Simulation summary

Formula, Symmetry, Method, Remark, Result, experiment
CaTlCsF6, "Imma, no. 74", DFT (r2SCAN), -, theoretical lowest direct bandgap 4.12 eV; theoretical Eg (with SOC) 4.01 eV, -
C10H12F6NO2P, "P-1, no. 2", r2SCAN+rVV10, -, theoretical lowest direct bandgap 2.30 eV, -
triclinic bismuth tantalate, -, GW (G0W0 from r2SCAN), -, theoretical lowest direct bandgap 4.50 eV; quasi-particle pole strength at the valence band top 0.77; Z(CBM) 0.81; theoretical Eg (with SOC) 4.16 eV; theoretical smallest direct gap including spin–orbit coupling (SOC) 4.16 eV, "band gap 3.06 eV (powder, UV-vis diffuse reflectance), band gap 2.77 eV (powder, UV-visible diffuse reflectance)"
Ba4HgI5, Immm, hybrid DFT (HSE06), -, theoretical lowest direct bandgap 0.54 eV; theoretical Eg (with SOC) 0.53 eV, -
ScHo2Cs3Te6, "C2/m, no. 12", hybrid DFT (HSE06), 4f levels left out, theoretical lowest direct bandgap 2.43 eV; theoretical Eg (with SOC) 1.46 eV; theoretical smallest direct gap including spin–orbit coupling (SOC) 2.14 eV, -
AlGaZnSiN4, "I-4, no. 82", hybrid DFT (HSE06), -, theoretical lowest direct bandgap 4.42 eV; theoretical density 4.85 g cm⁻³; formation energy ΔEcp relative to the most competing phases 31 meV/atom, -
ordered In0.5Ga1.5O3, "Cm, no. 8", hybrid DFT (HSE06), -, theoretical lowest direct bandgap 3.76 eV; theoretical density 6.11 g cm⁻³; formation energy ΔEcp relative to the most competing phases 23 meV/atom, "In0.5Ga1.5O3 (alloy, monoclinic beta-Ga2O3 type (dominant), C2/m): band gap 4.55 eV (film)"
C9H9Br2CuN2, "C2/m, no. 12", hybrid DFT (HSE06), -, theoretical lowest direct bandgap 1.27 eV; theoretical Eg (with SOC) 1.21 eV, -
Fe2CuRbBr8, "C2/m, no. 12", hybrid DFT (HSE06), -, theoretical lowest direct bandgap 1.84 eV, -
Os2PoTe3, "R-3, no. 148", hybrid DFT (HSE06), -, theoretical lowest direct bandgap 0.39 eV, -
C6H6AgNO2, "P21/c, no. 14", hybrid DFT (HSE06), -, theoretical lowest direct bandgap 4.49 eV; theoretical Eg (with SOC) 4.40 eV, -
IrPt2O6, "C2/m, no. 12", hybrid DFT (HSE06), -, theoretical lowest direct bandgap 1.77 eV, -
CdTe, P6422, GW (G0W0 from r2SCAN), -, theoretical lowest direct bandgap 1.20 eV; quasi-particle pole strength at the valence band top 0.77; Z(CBM) 0.79; theoretical Eg (with SOC) 0.95 eV; theoretical smallest direct gap including spin–orbit coupling (SOC) 1.04 eV, "CdTe (F-43m): band gap 1.56 eV (bulk), band gap 1.44 eV"
Ba2La2Si4O13, P-1, hybrid DFT (HSE06), -, theoretical lowest direct bandgap 6.93 eV; theoretical Eg (with SOC) 6.86 eV, -
MgCeSbN, "P4/nmm, no. 129", DFT (r2SCAN), -, theoretical lowest direct bandgap 0.33 eV; theoretical Eg (with SOC) 0.16 eV, -
HfZnN2, "P3m1, no. 156", r2SCANh, -, theoretical lowest direct bandgap 3.67 eV; theoretical Eg (with SOC) 3.28 eV; theoretical density 9.39 g cm⁻³; formation energy ΔEcp relative to the most competing phases -73 meV/atom, -
Cs4SrO3, Pbca, hybrid DFT (HSE06), -, theoretical lowest direct bandgap 2.07 eV, -
thorium(IV) phosphide, "I-43d, no. 220", hybrid DFT (HSE06), -, theoretical lowest direct bandgap 0.79 eV; theoretical Eg (with SOC) 0.55 eV; theoretical smallest direct gap including spin–orbit coupling (SOC) 0.72 eV, band gap 0.44 eV (experimental value quoted from Schoenes et al.)
PdNiTeO6, "P42nm, no. 102", hybrid DFT (HSE06), -, theoretical lowest direct bandgap 1.92 eV; theoretical Eg (with SOC) 1.87 eV, -
CuAgSrSe2, "C2/m, no. 12", hybrid DFT (HSE06), -, theoretical lowest direct bandgap 1.29 eV; theoretical Eg (with SOC) 1.27 eV, -
Y2AlTeSeBr3Cl2, C2, hybrid DFT (HSE06), -, theoretical lowest direct bandgap 3.56 eV, -
AgRhP2O8, "P-1, no. 2", hybrid DFT (HSE06), -, theoretical lowest direct bandgap 1.10 eV, -
U3Rb4Si4O17, "C2/m, no. 12", hybrid DFT (HSE06), -, theoretical lowest direct bandgap 2.50 eV, -
SnNaCsBr6, "P312, no. 149", hybrid DFT (HSE06), -, theoretical lowest direct bandgap 3.26 eV; theoretical Eg (with SOC) 3.12 eV; theoretical smallest direct gap including spin–orbit coupling (SOC) 3.13 eV, -
CsLi2O3H3, "P21/m, no. 11", hybrid DFT (HSE06), -, theoretical lowest direct bandgap 6.15 eV; theoretical Eg (with SOC) 6.14 eV, -
C7H7ClCoN2O4, "C2/c, no. 15", hybrid DFT (HSE06), -, theoretical lowest direct bandgap 4.41 eV, -
Sr2Se3O8, "P-1, no. 2", hybrid DFT (HSE06), -, theoretical lowest direct bandgap 4.98 eV; theoretical Eg (with SOC) 4.94 eV, -
Cd3PrP3, "P63/mmc, no. 194", GW (G0W0 from r2SCAN), 4f levels left out, theoretical lowest direct bandgap 1.40 eV; quasi-particle pole strength at the valence band top 0.77; Z(CBM) 0.77, -
CdCl2·H2O, "Cmcm, no. 63", hybrid DFT (HSE06), -, theoretical lowest direct bandgap 4.79 eV; theoretical Eg (with SOC) 4.51 eV, -
Mn2Co3Li7O12, "C2/m, no. 12", hybrid DFT (HSE06), -, theoretical lowest direct bandgap 3.74 eV, -
Cs2CeP2S7, C2, hybrid DFT (HSE06), -, theoretical lowest direct bandgap 3.34 eV, -
Ba(AsF6)2, P1, hybrid DFT (HSE06), -, theoretical lowest direct bandgap 8.10 eV; theoretical Eg (with SOC) 8.06 eV, -